First-principles data

r²SCAN run on hexagonal Al3Ca3Ba2Ge4 (P-62m, #189) finished: formation energy per atom = -0.6 eV/atom
r2SCAN+rVV10 run on CaF2 (Fm-3m), (331) surface finished: surface energy γ = 0.8 J m⁻²; vs expt.: CaF2 (fluorite, Fm-3m): surface energy 0.45 J/m² (controlled cleavage)
r²SCAN run on cubic Mg24Tm5 (I-43m, #217) finished: orbital-resolved DOS at EF for Tm 5d (eV⁻¹ per Tm atom) = 1.64
r²SCAN run on rhombohedral BeK4P2 (R-3m, #166) finished: mass density = 1.676 g/cc, nearest-neighbor distance averaged over all atoms = 2.736 Å, unit cell dimension a = 5.568 Å, unit-cell edge length c = 25.17 Å, mean separation ⟨d⟩ between potassium and its 4 closest neighbors = 3.365 Å; vs expt.: a = 5.588, c = 25.132 Å (structure determination)
r²SCAN run on AuScGeS3 (Cmcm) finished: K/G = 1.93, longitudinal speed of sound = 4.19 km s⁻¹, vt = 2.32 km s⁻¹, mean sound speed = 2.59 km s⁻¹, ΘD = 280 K, minimum lattice thermal conductivity κ_min = 0.65 W m-1 K-1
r2SCAN+U run on monoclinic CrGa2NiO6 (C2/c, #15) finished: rms displacement of Cr along the a axis at 298 K = 0.062 Å, u_rms(Cr) along b at 298 K = 0.058 Å, root mean square atomic displacement (Cr, ∥ c, 298 K) = 0.055 Å, rms displacement of O along the a axis at 298 K = 0.079 Å, u_rms(O) along b at 298 K = 0.074 Å, root mean square atomic displacement (O, ∥ c, 298 K) = 0.071 Å
r2SCANh, of the electrons alone, at long wavelengths run on corundum-type In2O3 finished: optical anisotropy Δn = 0.051, refraction index = 2.044; vs expt.: In2O3 (cubic, Ia-3): refractive index 2.093 (at 589 nm)
r²SCAN run on V2CrAl (P4/mmm) finished: net magnetic moment μ = 0.0 Bohr magnetons per atom
r²SCAN run on ThTlInF6 (P-6), +1.5% biaxial strain in the (0001) plane finished: direction-averaged optical dielectric constant = 3.292, long-wavelength index of refraction (isotropic average) = 1.814
r²SCAN run on orthorhombic AuIr5Sc6 (Cmmm, #65) finished: average partial charge on scandium by Bader partitioning = 1.64 e, average partial charge on iridium by Bader partitioning = -1.70 e, average partial charge on gold by Bader partitioning = -1.35 e
r2SCAN+DMFT at 600 K run on CaCu3Ti4O12 (Im-3) finished: smaller of the magnetic-ion shares of the valence and conduction band edge states in DMFT, taken as 0 when no gap exists or a wide band sets it = 39 %
r²SCAN run on tetragonal Pd2TmSi2 (I4/mmm, #139) finished: EFG tensor eigenvalue Vzz for Pd = 1.18 ×10²¹ V/m², EFG asymmetry parameter η at the Pd site = 0.00, size of the Pd NMR quadrupolar coupling CQ = 18.8 MHz, highest Pd NQR frequency = 5.65 MHz, EFG tensor eigenvalue Vzz for Si = 0.27 ×10²¹ V/m², EFG asymmetry parameter η at the Si site = 0.00
r²SCAN run on tetragonal GaNi4Ca2As3 (P-4m2, #115) finished: shear elastic modulus = 46.5 GPa, E-modulus = 122 GPa, Poisson ratio = 0.31, mass density = 6.34 g/cc, incompressibility K = 109 GPa, universal anisotropic index = 0.33
r2SCAN+rVV10 shifted to the HSE06 gap run on C6H13NO4 (P2/c) finished: threshold energy for direct absorption of 1 per micrometer = 5.71 eV, theoretical absorption threshold measured from the band-gap energy = 0.25 eV, threshold energy for direct absorption of 10 per micrometer = 7.05 eV, direct absorption coefficient at 589 nm = 0.00 per μm, theoretical maximum power conversion efficiency of a 0.5 μm thick solar cell from direct absorption = 0.0 %
r²SCAN run on U4Pd11Ga20 (C2/m) finished: net magnetic moment μ = 0.0 Bohr magnetons per atom
PBEsol run on tetragonal GaZnNi (P42/mmc, #131) finished: electronic density of states near the Fermi level (within about 0.4 eV) = 0.377 states/eV per atom
r²SCAN run on cubic Zn2PdZr (F-43m, #216) finished: closest Pd–Zn contact distance = 2.75 Å, closest Zr–Pd contact distance = 2.75 Å, closest Zr–Zn contact distance = 2.75 Å
HSE06 run on hexagonal AgCuLa2Si2 (P-6m2, #187) finished: theoretical band gap = 0.0 eV
HSE06 run on triclinic Cr5Ba2S10 (P-1, #2) finished: theoretical band gap = 0.0 eV
PBEsol+DMFT run on Mo2PtSe6 (C2/m) finished: largest long-lived d-shell local moment in the paramagnetic state = 0.029 μ_B, maximum equal-time d-shell moment = 1.735 μ_B, quasiparticle mass enhancement 1/Z = 1.046
r2SCAN+rVV10 run on K2LiPa3S8 (Cm) finished: average volume per atom = 29 Å3/atom
r²SCAN run on L21 InCu2Gd finished: C11 = 139 GPa, C12 = 68.2 GPa, C44 = 43.7 GPa
r2SCAN+D4 run on trigonal CdSbAs (P3m1, #156) finished: electronic density of states near the Fermi level (within about 0.2 eV) = 0.361 states/eV per atom, average Fermi velocity = 8.417 10⁵ m/s
optB86b-vdW run on rhombohedral MoB2 (R-3m, #166) finished: net magnetic moment μ = 0.0 Bohr magnetons per atom